## Ca3MnP3 in Imm2
r²SCAN results
volume: 23.2 A^3/atom

## NiAg5In4 in C2/m, +2.4% (001) biaxial strain
r²SCAN results
volume: 21.0 A^3/atom

## CsRbSnBrCl5 in Imm2
r²SCAN results
volume: 31.6 A^3/atom

## PbSnO2Br2 in P4mm
rev-vdW-DF2 results
volume: 20.7 A^3/atom

## CoNiFe6 in Cmmm
PBEsol results
volume: 10.9 A^3/atom

## KNaTeBr6 in P312, +1% uniaxial deformation along [11-20]
LDA results
volume: 32.4 A^3/atom

## SrCaSnGeSe4 in P2/m
PBEsol results
remark: doubtful: it relaxed to a cell whose proportions differ from the given one's by over 8%
volume: 26.3 A^3/atom

## Fe2B in Fddd
r²SCAN results
volume: 9.2 A^3/atom
experiment: Fe2B (I4/mcm): volume 9.24 Å³/atom (diffraction)